First-principles data

Within r2SCAN, Zr8Co2IrCu (C222) is found to have a Curie temperature of 137 K, a magnetic transition temperature from mean-field theory (MFT) of 220 K and a bandwidth of spin-wave excitations of 230 meV.
Fe9Ta2Hf (R-3m) was studied in r2SCAN, where its computed band gap in the presence of spin-orbit coupling equals 0.00 eV.
Within HSEsol, Mn2SiGe (P21) is found to have a max. atomic spin moment m_s of 2.750 Bohr magnetons.
Within HSEsol, ferroelectric tin thiohypodiphosphate is found to have a computed band gap E_g of 2.47 eV.
Within PET-OMat-S (machine-learned potential), BiTlNa2I3Br3 (P1) is found to have a formation energy from the elements of -1.09 eV per atom.
Within HSE06, the point defect La(Ca) in Ga6Ca5O14 (Cmc21) (site 4a at 0 0.03 0) is found to have an E(+/0) - E_VBM of 4.86 eV and an E_CBM - E(+/0) of 0.05 eV.
Within r2SCAN, Sn2In2Ag3 (C2/m) is found to have a width of the hyperbolic region of 0.00 eV and an avg. Im ε_inter for λ from 800 to 2500 nm of 61.
The (010) surface of CdZn4Se2Te3 (Cm) (4.2 Å film) was studied in vdW-DF2, where its surface EA equals 3.84 eV.
Within PBEsol, MoVB2 (Pmc21) is found to have a compression modulus of 310 GPa.
Within r2SCAN+rVV10, LaAuSb2 (P4/nmm) (remark: with spin-orbit coupling) is found to have a ΔE vs. competing phases of 41 meV/atom.
Within r2SCAN, MgTl2CsF5 (Immm) is found to have a Mg–F nearest-neighbor distance of 1.99 Å, a Tl–F nearest-neighbor distance of 2.74 Å and a Cs–F nearest-neighbor distance of 3.11 Å.
spinel manganese ferrite (Fd-3m) was studied in r2SCAN+U (remark: without LO-TO splitting), where its highest Γ-point phonon frequency equals 633 cm-1. Experiment gives MnFe2O4 (Fd-3m) a highest zone-centre phonon of 609 cm⁻¹ (nanostructure, 6 nm, Raman).
Al2CoPt2MnTi2 (P-4m2) was studied in HISS, where its computed band gap E_g equals 0.00 eV.
Within r2SCAN, Ruddlesden-Popper RuBa2O4 (remark: the magnetic order is undecided) is found to have a largest site-resolved magnetic moment of 1.14 Bohr magnetons, a volume magnetization μ_0M of 0.22 T, a spin polarization ratio at the Fermi energy (absolute value) of 92 % and an energy advantage of parallel spin alignment over the best alternative arrangement of 2 meV per magnetic atom.
Within r2SCAN, BaZrAs2O8 (C2/m) is found to have a 11 component of the elastic stiffness tensor in Voigt notation of 62.1 GPa, a 12 component of the elastic stiffness tensor in Voigt notation of 39.1 GPa, a 13 component of the elastic stiffness tensor in Voigt notation of 22.3 GPa, a 22 component of the elastic stiffness tensor in Voigt notation of 163 GPa, a 23 component of the elastic stiffness tensor in Voigt notation of 49.8 GPa and a 33 component of the elastic stiffness tensor in Voigt notation of 100 GPa.
Within r2SCAN, Mg2CaAs2 (P-3m1) is found to have an E above hull of 0.0 meV/atom, an E_coh of 3.39 eV per atom and a mass density of 3.40 g/cm^3. In the lab, Mg2CaAs2 (P-3m1) shows a density of 3.4 g/cm³ (Al2CaSi2 type, X-ray density).